{"formula": "m-HfO2", "case": "P = 6 GPa", "xc": "RS-DDH", "computed bandgap [eV]": 6.3, "measured": "HfO2 (monoclinic, P21/c) at ambient pressure: band gap = 5.8 eV"}
{"formula": "Br5ClHfRb2", "sg": "I4mm, no. 107", "xc": "GGA-PBEsol", "computed bandgap [eV]": 3.1}
{"formula": "C13H11N3O2", "sg": "P-1, no. 2", "xc": "r2SCAN+rVV10", "computed bandgap [eV]": 2.1}
{"formula": "orthorhombic AgInS2", "xc": "HSE", "computed bandgap [eV]": 1.7, "measured": "band gap = 1.98 eV (300 K, polarized electroreflectance)"}
{"formula": "LuAgV2O7", "sg": "C2", "xc": "HSE", "computed bandgap [eV]": 3.8}
{"formula": "CsGeSb", "sg": "Pnma", "xc": "HSE", "computed bandgap [eV]": 2.3}
{"formula": "AuZr", "sg": "Cmcm, no. 63", "xc": "optB86b-vdW", "computed bandgap [eV]": 0.0}
{"formula": "N2O10Y2Zr5", "sg": "P-1, no. 2", "xc": "r²SCAN", "computed bandgap [eV]": 3.4}
{"formula": "PbDyCuSe3", "sg": "Pnma", "xc": "HSE", "remark": "4f levels left out", "computed bandgap [eV]": 2.1}
{"formula": "Ba2NpO6Rb3", "sg": "C2/m, no. 12", "xc": "HSE", "computed bandgap [eV]": 2.9}
{"formula": "Bi3Se4", "sg": "R-3m, no. 166", "case": "(0001) biaxial strain, ε = -1%", "xc": "rev-vdW-DF2", "computed bandgap [eV]": 0.0}
{"formula": "HgS8Sn4", "sg": "R-3m, no. 166", "xc": "HSE", "computed bandgap [eV]": 0.0}